Computed values

r²SCAN run on Ti5CN4 (space group No. 166) finished: share of the positive part of the expansion at 300 K that modes with a negative Grüneisen parameter cancel, by r2SCAN = 0.00 %, mean linear thermal expansion at 300 K in the full quasi-harmonic approximation by r2SCAN = 7.4 10⁻⁶/K [measured: TiC0.2N0.8 (alloy, Fm-3m): linear thermal expansion coefficient 9.28 10⁻⁶/K (298 to 1273 K, high-temperature powder XRD)]
r²SCAN run on orthorhombic barium metaniobate (space group No. 20) finished: share of the positive part of the expansion at 300 K that modes with a negative Grüneisen parameter cancel, by r2SCAN = 3 %, mean linear thermal expansion at 300 K in the full quasi-harmonic approximation by r2SCAN = 9.9 10⁻⁶/K, thermal pressure coefficient from 300 to 1000 K by r2SCAN = 2.78 MPa/K